DFT results

Crystal; Symmetry; Case; Method; Result; measured
ordered GaP₀.₅Sb₀.₅; P4̄m2; in the In₂PSb lattice; MACE-MPA-0+D3(BJ) (machine-learned potential); softest optical mode frequency at q = 0 (negative if unstable) 84.67 cm-1; -
lithium borocarbide; P6₃/mmc; uniaxial [11̄00] strain of +0.5%; PBEsol; mean transverse strain ε_trans -0.033 %; -
Hf₂S₆Sn; C2/m; two-dimensional crystal, layer count 2; SevenNet-0+D3(BJ) (machine-learned potential); cleavage energy E_cl 0.38 J/m2; -
Ga4Se3S; P3m1; Hg substituting for Ga (site 6 of 8), 1 in 24; PBE+D3(BJ); substitutional energy 1.37 eV; -
zirconium nitride iodide; P4₂/nmc; -; r2SCAN+rVV10; cell volume per atom 24.2 Å³ per atom; -
ordered Sc₀.₅Ga₀.₅N; P3m1; in the ScInN₂ lattice; PBE; low-frequency dielectric constant 17.4; -
AsGaIn₂P₂; I4̄m2; -; PBEsol; heat of formation -0.23 eV atom⁻¹; -
Li2CdAl; F-43m; -; PBEsol; "calculated density 3.85 g/cm^3; DOS at E_F 0.25 per eV per atom"; -
As₂Ga₂InP; I4̄m2; -; PET-OMat-S (machine-learned potential); "elastic constant C44 43.47 GPa; ν_VRH 0.262; Vickers hardness (empirical model) 5.086 GPa; longitudinal acoustic velocity (polycrystalline average) 4.620 km s⁻¹; polycrystalline shear wave velocity 2.623 km s⁻¹; Debye temperature (elastic) 298.6 K"; -
Al₂CNTi₄; P3̄m1; -; PBEsol; resistivity ρ at 300 K 29.9 uOhm cm; Ti2AlC0.5N0.5 (alloy, MAX phase, P63/mmc): resistivity 36 μΩ cm (300 K, residual resistivity ratio 2.86)
Br₄RbTl₃; Pm3̄m; -; HSE06; calculated smallest valence-to-conduction band separation at the same k-point 2.79 eV; -
FPSrZn; P4/nmm; (100) facet, thickness t = 4.0 Å; PBE0@PBE; surface IP 5.39 eV; -
marcasite FeS2; Pnnm; temperature: 600, doping: 21; a constant relaxation time in r2SCAN with spin-orbit coupling; "Seebeck coefficient at 600 K and an electron concentration of 10²¹ cm⁻³ in the constant relaxation time approximation -242 μV K⁻¹; thermopower at 600 K for hole doping of 10²¹ cm⁻³ within the constant scattering time approximation 212 μV K⁻¹"; -
anti-ThCr2Si2-type BiLa₂O₂; -; (101) facet, thickness t = 3.9 Å; PBE; density of states within about 0.2 eV of the Fermi energy 0.465 states/eV per atom; -
Ba₃C₃CoN₃; R3̄c; -; HSE06; calculated smallest valence-to-conduction band separation at the same k-point 0.38 eV; -
Na₂O₄Sr₃; R3̄m; -; the Bethe-Salpeter equation (on r2SCAN's bands); "lowest singlet exciton binding energy from the Bethe–Salpeter equation 0.608 eV; exciton singlet–triplet splitting 145.2 meV"; -
GaMn₂Ti; Fm3̄m; -; r2SCAN; cell volume per atom 14.2 Å³ per atom; -
NaCl-type potassium hydride; -; -; PBE; cell volume per atom 23.1 Å³ per atom; volume 23.15 Å³/atom (diffraction)
GdH₆IrLi; F4̄3m; element: H; PET-OMat, harmonic, on a structure that the potential relaxed and DFT didn't; "lowest zone-center optical phonon frequency (MLIP, imaginary shown as negative) 113 cm-1; highest zone-centre mode wavenumber from an ML force field neglecting LO/TO splitting 1830 cm-1; MLIP-predicted frequency of the softest cell-doubling mode (negative for an unstable mode) 50 cm-1; frequency of the most unstable phonon mode with a machine-learned interatomic potential (negative, or 0 if all modes are stable) 0 cm-1; highest phonon wavenumber calculated with a machine-learning force field 1830 cm-1; first moment of the normalised phonon DOS from a machine-learned potential 715 cm-1"; -
Pb₂Rb₂S₃; C2/c; -; r2SCAN+rVV10; "calculated density 4.79 g/cm^3; formation energy ΔE_cp relative to the most competing phases 11 meV atom⁻¹; cohesion energy 3.39 eV atom⁻¹"; -
CrH₂O₄Sc; Cc; -; r2SCAN; "maximum spin polarization of the current over all directions 0.0 %; largest altermagnetic splitting between spin-up and spin-down bands 0.00 eV; average altermagnetic spin splitting 0.000 eV; energy gain of the most stable altermagnetic configuration over the lowest non-altermagnetic one -4.5 meV per magnetic atom"; -
O₆Tc₂Ti; P3̄1m; -; r2SCAN+U; "calculated density 5.97 g/cm^3; formation energy ΔE_cp relative to the most competing phases 39 meV atom⁻¹"; -
ScS; P63/mmc; -; r2SCAN; resistivity ρ at 300 K 47.5 uOhm cm; ScS (Fm-3m): resistivity 20 μΩ cm (300 K)
yttrium monochloride; -; two-dimensional crystal; PBE+D3(BJ); density of states within about 0.2 eV of the Fermi energy 1.588 states/eV per atom; -
rock-salt titanium carbide; Fm3̄m; external pressure of 3 GPa; PBEsol; bulk modulus B 281 GPa; TiC (Fm-3m) at ambient pressure: bulk modulus 240 GPa
dysprosium(III) sulfide; R3̄c; -; r2SCAN+rVV10; cell volume per atom 25.0 Å³ per atom; Dy2S3 (Pnma): volume 21.40 Å³/atom (diffraction)
Sn2SeI2; R-3m; -; r2SCAN+rVV10; low-frequency dielectric constant 94.5; -
Ga₅O₁₂Sc₃; Pm; -; an optimally tuned hybrid (PBE-based, with a spin-orbit correction); calculated E_g,dir − E_g,fund (OT hybrid functional) 0.00 eV; -
Cl₅Li₃NbO; P2/m; -; derived from perturbation theory for the dielectric response (r2SCAN); "highest principal index of refraction 2.07; largest principal value of Z*(Nb) 10.04 e"; -
CuF₆Fe; Pn3̄; -; r2SCAN+U; cell volume per atom 12.5 Å³ per atom; -
Bi₂Cl₂O₄Th; I4/mmm; -; r2SCAN+D4; net magnetization 0.00 μ_B/atom; -
K₄Mn₅Ni₃O₁₈; P1; -; r2SCAN+U; cell volume per atom 13.1 Å³ per atom; -